DFT results

Crystal; Symmetry; Theory; Remark; Result; experiment
Co₄Ge₄Sc₃; Immm; DFT (r2SCAN); -; "largest atomic moment 1.36 μB; magnetisation 0.00 T; size of the spin polarisation at Fermi level 0.0 %; lead of parallel spins over the best other order -44 meV per magnetic atom"; -
Cu₂O₄P; I4̄2m; vdW-DF3-opt2; the magnetic order is undecided; "largest atomic moment 0.36 μB; magnetisation 0.14 T; size of the spin polarisation at Fermi level 88 %; lead of parallel spins over the best other order 4.7 meV per magnetic atom"; -
MnBrCl; P212121; r²SCAN+U+rVV10; -; "largest atomic moment 4.49 μB; magnetisation 0.00 T; lead of parallel spins over the best other order -29 meV per magnetic atom"; -
Np₂Ti; P6/mmm; DFT (r2SCAN); -; "largest atomic moment 2.54 μB; magnetisation 0.00 T; size of the spin polarisation at Fermi level 0.0 %; lead of parallel spins over the best other order -165 meV per magnetic atom"; -
zirconium trichloride; Pnma; r²SCAN+D4; -; "largest atomic moment 0.54 μB; magnetisation 0.00 T; size of the spin polarisation at Fermi level 0.0 %; lead of parallel spins over the best other order -8 meV per magnetic atom"; -
KO₅ScV₃; R3m; r²SCAN+U; the magnetic order is undecided; "largest atomic moment 2.14 μB; magnetisation 0.25 T; size of the spin polarisation at Fermi level 23 %; lead of parallel spins over the best other order -190 meV per magnetic atom"; -
inverse spinel NFO; Imma; DFT (r2SCAN); -; "largest atomic moment 3.82 μB; magnetisation 0.33 T; lead of parallel spins over the best other order -299.7 meV per magnetic atom"; "NiFe2O4 (inverse spinel, Fd-3m): ordered moment 4.73 μB (for Fe, octahedral B site, neutron diffraction); NiFe2O4 (spinel, Fd-3m): saturation magnetisation 0.34 T (saturation)"
V3MoP4; P-6m2; DFT (r2SCAN); -; "largest atomic moment 0.84 μB; magnetisation 0.00 T; size of the spin polarisation at Fermi level 0.0 %; lead of parallel spins over the best other order -5 meV per magnetic atom"; -
ThCr2Si2-type Co₂LaSi₂; -; DFT (r2SCAN); -; "largest atomic moment 0.76 μB; magnetisation 0.00 T; size of the spin polarisation at Fermi level 0.0 %; lead of parallel spins over the best other order -25 meV per magnetic atom"; -
Cr₃Mg₃S₈V₂; C2; DFT (r2SCAN); -; "largest atomic moment 3.37 μB; magnetisation 0.00 T; lead of parallel spins over the best other order -114 meV per magnetic atom"; -
chromium diphosphide; Pnnm; r²SCAN+rVV10; -; "largest atomic moment 2.18 μB; magnetisation 0.00 T; lead of parallel spins over the best other order -127.3 meV per magnetic atom"; -
Mn3As2; Amm2; DFT (r2SCAN); -; "largest atomic moment 4.00 μB; magnetisation 0.00 T; size of the spin polarisation at Fermi level 0.0 %; lead of parallel spins over the best other order -171 meV per magnetic atom"; Mn3As2 (C2/m): ordered moment 4.48 μB (for Mn, give or take 0.13, the largest of four Mn sites, at 3 K, by neutron diffraction, on a powder), saturation moment per atom 0.1938 μB (magnetometry)